DFT results

Formula	Space group	Case	Theory	Remark	Result
A-lanthanum sesquioxide	-	iridium on the lanthanum site	r²SCAN with HSE06 band edges	-	number of unpaired electrons (q = +4) 2; number of unpaired electrons (q = +3) 3; number of unpaired electrons (q = +2) 2; number of unpaired electrons (q = +1) 3; number of unpaired electrons (q = 0) 2; number of unpaired electrons (q = -1) 1
CsLuS2	R-3m	at 300 kelvin	r²SCAN+rVV10	-	phonon frequency at 50% of cumulative κ_lat (grain size 100 nm) 61 cm-1; phonon frequency at 90% of cumulative κ_lat (grain size 100 nm) 116 cm-1
silicon dicarbodiimide (Si(CN2)2)	Pn-3m	Si 2p core level, reference: silicon, in space group 227	DFT-r2SCAN	-	EB measured from E_VBM 101.53 eV; core-level binding energy shift 2.74 eV; initial-state component of the XPS chemical shift 0.30 eV; final-state relaxation component of ΔBE 2.44 eV
Sr2ZnP2	Ibam	-	DFT-HSE06	-	theoretical minimum direct energy gap 1.71 eV; theoretical band gap with SOC 1.39 eV
La3Ir	Pnma	-	DFT-r2SCAN	-	ρλ figure of merit along the worst transport axis 30.9 ×10⁻¹⁶ Ω m²; degree of spin polarization of the current 14 %
Sc5Ir4Si10	P4/mbm	-	DFT-r2SCAN	-	shortest Si–Si bond length 2.31 Å; shortest Ir–Si distance 2.35 Å; shortest Sc–Si distance 2.77 Å
silver metasilicate (Ag2SiO3)	P2_12_12_1	-	HSE06, on r²SCAN's cells	-	rate of change of the HSE06 band gap with pressure -1.0 meV per GPa; HSE06 bandgap deformation potential dE_g/dlnV 0.12 eV
V4MoSn	Cmmm	-	DFT-r2SCAN	-	plasma energy 2.11 eV; rms Fermi velocity ⟨v_F²⟩^(1/2) 1.79 ×10⁵ m/s; product of resistivity and mean free path 21.6 ×10⁻¹⁶ Ω m²; lowest plasma frequency ωp 2.00 eV; largest principal plasma frequency 2.27 eV; ρ × λ (best axis) 19.6 ×10⁻¹⁶ Ω m²
NaI3O8	P-4	pH: 7	a Pourbaix diagram (r²SCAN, with tabulated energies of ions and oxides)	-	Pourbaix decomposition energy at pH 7 and 1.23 V 0.15 eV/atom; fraction of atoms, not counting oxygen and hydrogen, that pass into solution or the gas phase at pH 7 and a potential of 1.23 V 100 %; volume of O-bearing solid corrosion products normalized to the volume of material consumed (pH 7, 1.23 V) 0.0
Na3Sn2ClF6	R-3c	F vacancy	r²SCAN with HSE06 band edges	-	ε(+/0) − Ev 2.47 eV; Ec − ε(+/0) 1.77 eV
La3YS6	R-3	-	r²SCAN+rVV10	-	energy above the convex hull 64 meV/atom; cohesive energy 6.00 eV/atom; density 4.03 g cm⁻³
Rb3TmY2O6	C2/m	-	DFT-r2SCAN	4f levels left out	energy above the convex hull 2 meV/atom; density 5.75 g cm⁻³
Al2CTe	I-42d	-	HSE06 + spin-orbit coupling	-	intrinsic S at 900 K -364 uV/K
SrInSe2	P1	-	r²SCAN+rVV10	-	avg. Bader vol. (Sr) 20.5 Å³; avg. Bader vol. (In) 25.7 Å³; avg. Bader vol. (Se) 39.8 Å³
LaMn3Au2	P6/mmm	-	DFT-r2SCAN	-	density 9.59 g cm⁻³; energy above the convex hull of competing phases 66 meV/atom; cohesive energy 3.82 eV/atom; density of states at the Fermi level 0.72 per eV per atom
CuFe4AlS8 (001)	P-4	-	DFT-r2SCAN	-	surface energy σ 0.49 J/m^2
Be2SnGeP4 (110)	I-4	P-terminated, with BeSn beneath, from the bulk band edges	DFT-HSE06	-	surface IP 5.56 eV
Pb7O4(BO3)Br3	C2/c	-	vdW-DF3-opt2	-	lattice parameter along the a axis 16.238 Å; length of lattice vector b 8.978 Å; c-axis lattice parameter 21.345 Å; interaxial angle β 97.07 degrees
Al(111) [Fm-3m] with a Re(0001) [P6_3/mmc] overlayer	-	-	r²SCAN+rVV10	-	work of interfacial separation 5.01 J/m^2; shortest distance across the interface 2.69 Å; ΔΦ (Re relative to Al) 0.837 eV
ScRhGa	Pnma	-	DFT-r2SCAN	-	average volume per atom 16.9 Å³/atom
SrMg2N2	P-3m1	-	DFT-r2SCAN	-	hole Fröhlich parameter αh 2.37; polaronic binding energy of a hole 144 meV; mean longitudinal optical phonon energy 59 meV
PbHg2S2Se	C2	on the lattice of CdHg2S2Se	r²SCAN+rVV10	-	effective mass of electrons 0.32 m₀
Cu2MgV2O8	C2/m	-	r²SCAN+U	-	shortest V–O distance 1.66 Å; shortest Cu–O distance 1.96 Å; shortest Mg–O distance 2.08 Å
La2Zn3Ga	Fmmm	-	DFT-r2SCAN	-	CIELAB lightness L* 78; CIELAB red-green coordinate a* -1; color parameter b* 1; C* value in CIELAB color space 1
Nb3C2	R-3c	-	DFT-r2SCAN	-	DOS at the Fermi level 0.55 per eV per atom
Ti3Rh2CoAl3	P-62m	-	MACE-MPA-0 (machine-learned potential)	-	lowest zone-center optical phonon frequency (negative if imaginary) 91.61 cm-1
MgCdS2	R3m	+1% [0001] uniaxial strain	G0W0+BSE	-	refractive index n at 589 nm with electron-hole interaction 2.326
MgRuAl4	Pmma	-	DFT-r2SCAN	-	reflectance at 450 nm 57 %; reflectance at 550 nm 59 %; reflectance at 633 nm 57 %; reflectance at 650 nm 56 %
Ba3V1.5As0.5O8	R-3m	random alloy	DFT-r2SCAN	-	enthalpy of mixing -0.5 meV/atom; regular solution parameter Ω -0.017 eV per shared site; density 5.26 g cm⁻³; departure of the cell volume from Vegard's law (positive if larger) 0.0 %
Tb2GeBr2	P-3m1	-	r²SCAN+rVV10	4f levels left out	energy above the convex hull 0.0 meV/atom; density 6.33 g cm⁻³
BaGe(AsO4)2	C2/m	-	DFT-r2SCAN	-	RMS atomic displacement (As, a axis, 298 K) 0.074 Å; rms displacement u_rms of As along [010] at T = 298 K 0.066 Å; As c-axis RMS displacement at 298 K 0.071 Å; RMS atomic displacement (O, a axis, 298 K) 0.100 Å; rms displacement u_rms of O along [010] at T = 298 K 0.107 Å; O c-axis RMS displacement at 298 K 0.094 Å
ScCm2TaO7	Imma	-	DFT-r2SCAN	-	energy above the convex hull 11 meV/atom; cohesive energy 7.13 eV/atom; density 9.45 g cm⁻³; total magnetization 0.00 μB per formula unit; ΔEf with SOC -3.525 eV/atom